## TaMo2B2 in P4/mbm
r²SCAN results
field gradient Vzz (Ta): -7.32 ×10²¹ V/m²
field gradient's asymmetry (Ta): 0.00
quadrupole coupling size (Ta): 561 MHz
highest NQR line (Ta): 120 MHz
field gradient Vzz (Mo): -3.16 ×10²¹ V/m²
field gradient's asymmetry (Mo): 0.07

## C$_{12}$H$_{10}$CoKN$_{10}$ in C2/c, No. 15
HSE06 results
calculated least direct gap: 5.91 eV
calculated band gap with spin-orbit coupling: 5.86 eV

## lanthanum actinium sulfide LaAcS$_{4}$ in Cm, No. 8
r2SCAN+rVV10 results
energy above hull: 71 meV/atom
cohesive energy: 5.52 eV/atom
density: 5.08 g/cm³
formation energy with spin-orbit coupling: -2.122 eV/atom

## platinum bismuth selenide PtBi$_{2}$Se in R$\bar{3}$m, No. 166
r2SCAN+rVV10 results
nearest neighbours (Pt–Bi): 2.81 Å
nearest neighbours (Bi–Se): 3.06 Å

## Ccce AuSn4(001) on R-3m GeSb2Te4(0001)
r2SCAN+rVV10 results
shortest distance across: 3.10 Å

## Zn$_{3}$InGe$_{4}$O$_{12}$ in R3, No. 146
r²SCAN results
least plasma energy over polarisations: 1.71 eV
ratio of the second-greatest to the greatest of the three principal plasma energies: 1
share of sunlight that a flat surface absorbs: 78 %
transmittance of daylight through a film 10 nm thick: 95 %
plasmonic quality −ε1/ε2 at 633 nm: 0.00
reflectance at 633 nm: 3 %

## intermetallic Sc$_{5}$IrPt$_{2}$ in Pbam, No. 55
r²SCAN results
calculated band gap with spin-orbit coupling: 0.00 eV

## strontium nickel oxide SrNi$_{3}$O$_{4}$ in Cmmm, No. 65
WC results
remark: doubtful: it includes the strain energy of another functional's geometry
formation energy: -1.26 eV/atom

## titanium gallium nitride Ti$_{2}$Ga$_{3}$N$_{5}$ in Imm2, No. 44, keeping the Sc$_{2}$Ga$_{3}$N$_{5}$ lattice
PBEsol results
remark: without LO-TO splitting
highest zone-center phonon: 589 cm-1

## white tin (Sn), (110) plane strained biaxially by +1%
r²SCAN results
density of states within about 0.2 eV of the Fermi level: 0.452 states/eV per atom
mean Fermi velocity: 12.99 10⁵ m/s
Drude plasma energy (mean over directions): 8.862 eV
resistivity times mean free path, ρλ (mean over directions): 8.933 10⁻¹⁶ Ω m²
energy relative to the unstrained cell: 1.705 meV/atom
mean in-plane stress, positive in tension: 1.053 GPa

## intermetallic Mg$_{2}$NiPd in P4/mmm, No. 123
r²SCAN results
absorption of a small sphere in water (400 to 700 nm): 23 μm²/μm³
absorption of a small sphere in water (700 to 1350 nm): 4.9 μm²/μm³

## Ba$_{2}$GaSbO in P2$_{1}$/m, No. 11
r2SCAN+rVV10 results
rms displacement at 298 K (Sb, a): 0.103 Å
rms displacement at 298 K (Sb, b): 0.099 Å
rms displacement at 298 K (Sb, c): 0.111 Å
rms displacement at 298 K (O, a): 0.109 Å
rms displacement at 298 K (O, b): 0.108 Å
rms displacement at 298 K (O, c): 0.124 Å

## intermetallic Zr$_{11}$Fe$_{4}$Zn$_{9}$ in Cmmm, No. 65
r²SCAN results
electrons per atom (filled shells, Zr 4d): 3.4
band centre from the Fermi level (filled shells, Zr 4d): -1.83 eV
electrons per atom (filled shells, Fe 3d): 6.9
band centre from the Fermi level (filled shells, Fe 3d): -1.98 eV
electrons per atom (filled shells, Zn 3d): 9.9
band centre from the Fermi level (filled shells, Zn 3d): -7.13 eV

## intermetallic Cu$_{2}$Au$_{3}$Zn$_{3}$ in P$\bar{6}$2m, No. 189
r²SCAN results
states at Fermi level with spin-orbit coupling: 0.27 per eV per atom

## intermetallic ScAuAg in I4mm, No. 107
PBEsol results
remark: without LO-TO splitting
highest zone-center phonon: 224 cm-1

## TeO$_{2}$ in Ia$\bar{3}$, No. 206
HSE06 results
magnetic moment: 0.00 μB/atom

## C26H18N8O6 in P-1
r2SCAN+rVV10 shifted to the HSE06 gap results
refractive index at long wavelengths: 1.95
electronic permittivity: 3.81
birefringence at long wavelengths: 0.408
birefringence at 589 nm: 1.392
onset of direct absorption at 1 per μm: 1.76 eV
calculated onset above band gap: 0.02 eV

## anti-Th3P4-type La$_{4}$Sb$_{3}$
r2SCAN+rVV10 results
volume: 32.4 Å³/atom
observed: volume = 31.89 Å³/atom (diffraction)

## Hf$_{3}$PTe$_{3}$ in P2$_{1}$/m, No. 11
r²SCAN results
lattice constant a: 8.026 Å
lattice constant b: 3.909 Å
lattice constant c: 11.14 Å
density: 9.023 g/cm³
mean distance to the nearest neighbour: 2.681 Å
β of the conventional cell: 90.30 °

## LaCuGa6 in P4/mmm
PBEsol results
volume: 18.2 Å³/atom

## MnGeO$_{4}$ in Cmmm, No. 65, (110)-oriented surface, terminated by O over Mn, from the bulk band edges
r2SCAN+U results
surface ionization energy: 7.96 eV

## Na$_{2}$GeO$_{3}$ in Cmc2$_{1}$, No. 36
DD-RSH-CAM results
calculated band gap: 7.45 eV

## intermetallic CoNiAg in I4mm, No. 107
PBEsol results
volume: 12.6 Å³/atom

## Y3MgRuIr2Zn2 in Amm2
r²SCAN results
states at the Fermi level: 0.35 per eV per atom